orthorhombic RbPbBr3 (Pnma, #62) by r²SCAN+rVV10 => theoretical density 5.11 g/cm³, energy relative to competing phases 2 meV/atom, energy of cohesion 3.13 eV per atom
ordered Hf0.5Zr0.5O2 (Pmma, #51), superlattice with 2/2 periodicity by DFT-PBE => theoretical density 6.428 g/cm³, nearest-neighbor distance averaged over all atoms 2.075 Å, lattice parameter a 4.018 Å, lattice constant b 4.018 Å, lattice parameter c 10.68 Å, average nearest-neighbor distance around Zr (CN = 6) 2.110 Å
KNiIO6 (P312) by r²SCAN+rVV10 => total magnetic moment per atom 0.00 μ_B/atom
monoclinic KBa3MgSb3 (Pm, #6) by DFT-HSE06 => formation energy -1.01 eV per atom
spinel-like LiCoO2 by DFT-r2SCAN => total magnetic moment per atom 0.00 μ_B/atom
TiSe2, nanosheet, parallel-stacked bilayer with Se directly above non-interfacial Se by DFT-PBE => density of states N(E) averaged over approximately E_F ± 0.2 eV 0.287 states/eV per atom
orthorhombic K2NiP2 (Cmcm, #63) by DFT-PBE => calculated lowest direct bandgap 0.60 eV
monoclinic Ti3W3C5 (Cm, #8), +2.4% biaxial strain in (001), no Poisson relaxation by WC => density of states N(E) averaged over approximately E_F ± 0.4 eV 0.377 states/eV per atom
cubic ZrNi4Hg (F-43m, #216) by DFT-r2SCAN => theoretical density 10.93 g/cm³, energy of cohesion 4.44 eV per atom, DOS at the Fermi level 0.587 per eV per atom
germanium in silicon (001) strained by +1.2% and exposed to antimony at Δμ = −0.6 eV by VASP (PBE) => E_surf 0.905 J m-2, distance in μ from phase coexistence 0.30 eV, segregation energy E_seg -0.101 eV
trigonal Ni2Ga2S5 (P-3m1, #164) by r²SCAN+rVV10 => theoretical density 4.26 g/cm³, energy relative to competing phases 2 meV/atom, energy of cohesion 4.16 eV per atom
orthorhombic AgCdSb2O7 (Imma, #74) by DFT-r2SCAN => largest atomic magnetic moment 0.45 μ_B, saturation magnetic polarisation J_s 0.00 T, E(lowest non-FM order) − E(FM) -17 meV per magnetic atom
Cu2CoRhO4 (R-3m) by DFT-r2SCAN => theoretical density 6.84 g/cm³, energy relative to competing phases 33 meV/atom, energy of cohesion 4.59 eV per atom
CsCl-type RuTi by DFT-PBE => cell volume per atom 14.6 A^3/atom [experimental value: volume 14.47 Å³/atom (diffraction)]
tetragonal AgSiF5 (I-4, #82) by an independent-particle absorption spectrum (r²SCAN+rVV10, shifted to HSE06's gap) => IPA optical dielectric constant 2.16, Abbe number 85.9, variation of the optical absorption onset with polarisation 0.68 eV, calculated absorption onset offset E_onset − E_g 0.97 eV
Ga2SeS (P3m1), sheet, 3 layers by PBE+D3(BJ) => cleavage energy E_cl 0.31 J m-2
monoclinic Cr2VMoO8 (Cm, #8) by r²SCAN+U fit to orders, mean field => mean-field Curie temperature from energy mapping 188 K
tetragonal TaRuCo2 (P4/mmm, #123) by DFT-PBE => formation energy -0.21 eV per atom
zinc-blende BP (F-43m), +1.6% uniaxial strain along [001] by GFN1-xTB (tight binding) => hole conductivity effective mass (directional harmonic mean) 0.235 m_0, E_strained − E_unstrained 2.490 meV/atom, stress along the uniaxial loading direction (positive for tension) 4.194 GPa
alpha-Sn (Fd-3m, #227), (001) biaxial strain, ε = -3% by GFN1-xTB (tight binding) => lowest zone-center optical phonon frequency (negative if imaginary) 213.3 cm^-1
δ-TiH2 (Fm-3m, #225), (001) biaxial strain, ε = +2% by DFT-PBEsol => phonon-induced electrical resistivity parallel to the basal plane at 300 K 32.72 μΩ cm, e-ph resistivity at 300 K (I ∥ c) 31.70 μΩ cm, e-ph coupling constant 0.336, electron mean free path at 300 K 5.383 nm [experimental value: unstrained TiH2 (Fm-3m): resistivity 71 μΩ cm (polycrystal, 298 K, AC impedance at 10 Hz)]
KSr2GdS4 (I4/mmm) by DFT-r2SCAN => theoretical density 3.89 g/cm³, energy relative to competing phases 73 meV/atom, energy of cohesion 4.77 eV per atom
BaNb2(CN)6 (P6/mmm) by DFT-r2SCAN => theoretical density 3.31 g/cm³, energy of cohesion 5.66 eV per atom, DOS at the Fermi level 0.314 per eV per atom
rhombohedral NaTlBi2Se4 (R-3m, #166) by DFT-r2SCAN => calculated E_g 0.89 eV